Computed values

Formula  Space group  Case  Method  Result  experiment
barium gallium selenide (BaGa2Se4)  No. 97  at 300 K  r2SCAN+rVV10  κ_L,a 1.5 W/m-K; κ_lat (b axis) 1.5 W/m-K; c-axis phonon thermal conductivity k_ph 5.3 W/m-K  -
Sr3ZnRu2O9  P-3m1  -  r2SCAN  bulk elastic modulus 162 GPa  -
Zr2N2S  P-3m1  -  r2SCAN  electronic band gap at the r2SCAN level without SOC 0.89 eV  Zr2N2S (P63/mmc): optical gap 2.9 eV (film, nanostructure, 99 nm, ellipsometry)
copper gallium zirconium selenide (CuGaZrSe3)  No. 63  -  r2SCAN  Cu 3d orbital occupancy per atom 9.7; normalized first moment of the occupied Cu 3d projected density of states about the VBM -2.63 eV; Ga 4s orbital occupancy per atom 1.9; normalized first moment of the occupied Ga 4s projected density of states about the VBM -4.23 eV; Ga 4p orbital occupancy per atom 1.0; Zr 4d orbital occupancy per atom 2.8  -
Heusler SnPd2Y  -  at 2.5 GPa  r2SCAN+SOC  N(E) within ~0.2 eV of E_F 0.471 states/eV per atom; mean Fermi speed 5.332 10⁵ m/s  -
La8As4Sb3P  No. 139  +4.5% uniaxial strain along [001]  SOGGA  atomic volume 30.9 Å3/atom  -
Co3F8·2H2O  No. 2  -  HSE06  calculated energy band gap 1.87 eV  -
WCoNiRu intermetallic  No. 47  -  r2SCAN with spin–orbit coupling  orbital magnetic moment of tungsten with spins along c -0.006 μ_B; orbital magnetic moment of cobalt with spins along c 0.067 μ_B; orbital magnetic moment of cobalt with spins along the b axis 0.092 μ_B  -
NbRuPd2 intermetallic  No. 123  -  r2SCAN  magnitude of e²qQ/h at the Ru site 55.9 MHz; highest Ru NQR frequency 16.8 MHz; Pd-site V_zz -4.11 ×10²¹ V/m²; EFG asymmetry parameter η at the Pd site 0.19; magnitude of e²qQ/h at the Pd site 65.6 MHz; highest Pd NQR frequency 19.5 MHz  -
YMg3Rh  P21/m  -  r2SCAN  atomic volume 21.8 Å3/atom  -
ScTe (scandium monotelluride)  No. 187  -  r2SCAN  atomic volume 25.7 Å3/atom  ScTe (P63/mmc): volume 24.71 Å³/atom (293 K, diffraction)
NbAgCo3Ni intermetallic  No. 160  +1.5% biaxial strain in the (0001) plane  WC  N(E) within ~0.2 eV of E_F 1.098 states/eV per atom; spin polarisation near the Fermi level -46.55 %; maximum local spin moment 1.044 μ_B  -
Te (tellurium)  No. 186  -  r2SCAN shifted to the HSE06 gap with spin–orbit coupling  long-wavelength index of refraction 7.07; high-frequency dielectric constant 50.0; real part of the complex refractive index at 589 nm 4.06; long-wavelength birefringence 0.577; birefringence value (Δn) at λ = 589 nm 1.237; photon energy at which the direct absorption coefficient reaches 1 μm⁻¹ 0.33 eV  Te (P3121): refractive index 4.8 (single crystal, at 10600 nm, light polarisation listed as parallel, [100] acoustic wave), size of the birefringence 1.45 (single crystal); Te (P3221): electronic permittivity 23 (in the basal plane, handbook value)
thallium copper cadmium fluoride (Tl3Cu2CdF9)  No. 164  -  r2SCAN  atomic volume 14.7 Å3/atom  -
breyite (calcium metasilicate)  -  -  diffusion Monte Carlo on cohesion (with LDA's fixed nodes, against r2SCAN+rVV10)  diffusion Monte Carlo correction to the cohesive energy -0.14 eV per atom  -
Mn5OF11  No. 1  -  r2SCAN+U  bulk elastic modulus 31 GPa  -
europium zinc phosphide (Eu2Zn2P3)  No. 12  -  r2SCAN  mean Bader atomic volume of europium 19.4 Å^3; mean Bader atomic volume of zinc 14.1 Å^3; mean Bader atomic volume of phosphorus 26.0 Å^3  -
Na3H2At  No. 139  -  r2SCAN  atomic volume 21.1 Å3/atom  -
Tl2MnI2Br2  C2/m  -  r2SCAN+U+rVV10  electron m* (∥ b) 0.58 m₀; electron effective mass at 19° from c* 0.66 m₀; effective mass of electrons at an angle of 19° to the crystallographic a axis 1.0 m₀  -
defect chalcopyrite zinc gallium telluride  -  -  r2SCAN+rVV10 and r2SCAN  longitudinal piezoelectric e constant maximised over direction 0.07 C m⁻²; longitudinal d_max 1.2 pC/N; maximum shear piezoelectric charge constant 2.6 pC/N; unsigned hydrostatic piezo coefficient d_h 0.0 pC/N; maximum longitudinal piezoelectric voltage coefficient 11.8 mV m/N; maximum piezoelectric coupling k² for the thickness mode 0.1 %  -
Lu3InS6  R3  -  PBEsol  total (electronic + ionic) dielectric constant 18.0  -
strontium zinc phosphide (Sr2ZnP2)  No. 72  erbium dopant on a strontium site (ErSr), in the growth that favours it most  r2SCAN+rVV10 with HSE06 band edges  energy of defect formation with the Fermi level at the gap centre 1.01 eV  -
Ca3GaN3  P63/m  -  r2SCAN  Ga 4s orbital occupancy per atom 0.9; normalized first moment of the occupied Ga 4s projected density of states about the VBM -7.25 eV; Ga 4p orbital occupancy per atom 1.5; normalized first moment of the occupied Ga 4p projected density of states about the VBM -3.57 eV; N 2p orbital occupancy per atom 4.6; normalized first moment of the occupied N 2p projected density of states about the VBM -1.27 eV  -
AuAg2Se2  C2/m  -  LDA  N(E) within ~0.2 eV of E_F 0.186 states/eV per atom  -
InSiTe3  No. 12  antimony dopant on a tellurium site (SbTe), site 8j at 0.24 0.17 0.74, in the growth that favours it most  r2SCAN+rVV10 with HSE06 band edges  energy of defect formation with the Fermi level at the gap centre 0.96 eV  -
SrScIn intermetallic  No. 129  -  r2SCAN  total solar absorptance of an opaque surface 52 %; visible transmittance T_vis at a film thickness of 10 nm 31 %; width of the energy range where the principal components of Re ε differ in sign 0.00 eV; average interband dielectric loss factor ε″ over the 800–2500 nm band 23  -
C32H28Br2CuN4  No. 2  -  r2SCAN+rVV10  average QTAIM charge of N -1.32 e; average QTAIM charge of H 0.06 e; average QTAIM charge of Cu 0.95 e; average QTAIM charge of C 0.12 e; average QTAIM charge of Br -0.58 e  -
C15 Co2Y  -  (311) surface  r2SCAN  surface formation energy 1.48 J m-2  -
CaZn5 intermetallic  No. 191  -  r2SCAN  EPC constant λ 0.44; partial λ of the lowest three phonon branches relative to λ_tot 31 %; superconducting transition temperature 0.45 K; anisotropic superconducting transition temperature 0.49 K; Tc (McMillan) 0.51 K; T_c^AD 0.52 K  -
magnesium zinc oxide (MgZn2O3)  No. 9  -  r2SCAN  strongest IR peak position 410 cm-1; highest infrared intensity among the vibrational modes 701 km/mol; total infrared intensity 2976 km/mol; wavenumber of the highest-lying longitudinal polar phonon 637 cm-1  -
cobalt nickel silicide (CoNi2Si4)  No. 166  -  MACE-MPA-0 (machine-learned potential)  VRH shear modulus G 29.92 GPa; Young's modulus (Voigt–Reuss–Hill average) 84.11 GPa; stiffness matrix element C11 165.6 GPa; stiffness matrix element C12 147.7 GPa; stiffness matrix element C13 107.5 GPa; stiffness matrix element C33 299.7 GPa  -
NbPd8 intermetallic  No. 139  -  r2SCAN  Drude plasma frequency 4.71 eV; square root of the mean-square Fermi velocity 4.50 ×10⁵ m/s; resistivity–mean free path product (ρλ) 11.8 ×10⁻¹⁶ Ω m²; minimum plasma energy ħω_p 4.36 eV; largest principal plasma frequency 4.87 eV; resistivity × MFP along the best axis 11.4 ×10⁻¹⁶ Ω m²  -